Au₂BiTe (R3̄m, rhombohedral) by r2SCAN+rVV10 -> width of hyperbolic range 0.00 eV, mean interband ε2 from 800 to 2500 nm 57
MgPbSSe(112̄0) surface (P6̄m2, hexagonal), 6.0 Å film by HSE -> mean distance to the nearest neighbour 2.624 Å, distance between the film's outermost nuclei 4.245 Å, shortest distance between two atoms 2.419 Å
AuNi₃Sn₂ (P6₃/mmc, hexagonal) by r²SCAN -> lattice constant a 5.101 Å, lattice constant c 8.789 Å, density 10.24 g/cm³, mean distance to the nearest neighbour 2.582 Å, shortest distance from Ni to its first shell of neighbours 2.550 Å, longest distance from Ni to its first shell of neighbours 2.645 Å
AgPS₂ (C2/c, monoclinic) by r2SCAN with spin–orbit coupling -> r2SCAN gap with the coupling 1.71 eV
AuFO₂ (C222₁, orthorhombic) by r2SCAN with spin–orbit coupling -> valence spin splitting 97 meV, valence spin splitting coefficient α 0.49 eV Å, conduction spin splitting 87 meV
HfIn₂Sc (Cmmm, orthorhombic) by r²SCAN -> volume 22 Å³/atom
N₂ScW (P6₃/mmc, hexagonal) by r²SCAN -> density 10.25 g/cm³, cohesive energy 6.55 eV/atom, states at Fermi level 0.68 per eV per atom
Al₃Ru₂(101) surface (I4/mmm, tetragonal), terminated by half a layer of Al, with Al and Ru beneath by r²SCAN -> work function 4.2 eV
Co₂Ge₃Y₃ (Cmcm, orthorhombic) by r²SCAN -> states at the Fermi level 0.32 per eV per atom
As₄Cu₄La₃O₂ (I4/mmm, tetragonal) by r²SCAN -> field gradient Vzz (Cu) -3.98 ×10²¹ V/m², field gradient's asymmetry (Cu) 0.47, quadrupole coupling size (Cu) 21.2 MHz, highest NQR line (Cu) 11.0 MHz, field gradient Vzz (O) 0.64 ×10²¹ V/m², field gradient's asymmetry (O) 0.00
Cu₂PdY₄Zn, thin (112̄0)-oriented layer, about 7 Å thick ({110} on the underlying cubic axes), with Au for the outermost Cu by rev-vdW-DF2 -> density of states within about 0.2 eV of the Fermi level 0.850 states/eV per atom
P-6m2 MoP(10-10) on I4/mmm MoSi2(001), fit 4 by r2SCAN+rVV10 -> work of separation 2.41 J/m², shortest distance across 2.26 Å, contact potential 0.803 eV
AgAlHg₂Se₄ (I4̄2m, tetragonal) by SOGGA -> lowest optical phonon at the zone centre (negative if imaginary) 19.94 cm⁻¹
1L-BiClTe/1L-In2Se3-tet by r2SCAN+rVV10 -> binding energy 11.55 meV/Å², spacing 3.635 Å
Li₃Nb₄O₁₂V (P1, triclinic) by r2SCAN+U -> volume 11 Å³/atom
beta-O₂Te (Pbca, orthorhombic), +1.6% uniaxial strain along [001] by HSE06+D3 -> lattice constant a 5.430 Å, lattice constant b 5.589 Å, lattice constant c 12.55 Å, density 5.569 g/cm³, mean distance to the nearest neighbour 1.892 Å, shortest distance from O to its first shell of neighbours 1.889 Å; vs observed: O2Te (Pbca): a = 5.464, b = 5.607, c = 12.035 Å (diffraction, on the paper's own axes); unstrained O2Te (tellurite, Pbca): density = 5.9 g/cm³ (specific gravity of mineral)
O₄TiZr (P2₁2₁2, orthorhombic) by r²SCAN -> theoretical band gap 3.2 eV; vs observed: O4TiZr (alloy, Pbcn): band gap = 3.65 eV (diffuse reflectance at room temperature)
CuS₂Sc (P3m1, trigonal), missing copper atom by r2SCAN with HSE06 band edges -> transition level above valence band (0/-1) 0.03 eV, transition level below conduction band (0/-1) 1.86 eV
CaInPdRh (F4̄3m, cubic) by r²SCAN -> mean Bader charge (Ca) 1.30 e, mean Bader charge (Rh) -0.90 e, mean Bader charge (Pd) -0.76 e, mean Bader charge (In) 0.35 e
Tl3AcBi2Te6 (C2/m) by r2SCAN+rVV10 -> energy above hull 24 meV/atom, cohesive energy 3.24 eV/atom, density 7.69 g/cm³, formation energy with spin-orbit coupling -0.587 eV/atom
TiHg (P4/nmm) by MN15-L -> theoretical band gap 0.0 eV
AuTeO4 (C2/m) by r2SCAN shifted to the HSE06 gap -> refractive index at long wavelengths 2.38, electronic permittivity 5.69, refractive index at 589 nm 2.33, birefringence at long wavelengths 0.212, birefringence at 589 nm 0.479, onset of direct absorption at 1 per μm 1.50 eV
Si2As2O (Cmc21) by B3LYP -> median energy of the optical transitions 5.840 eV
ReS₄TcTl₂ (P1, triclinic) by an optimally tuned hybrid with spin-orbit coupling -> theoretical band gap 1.4 eV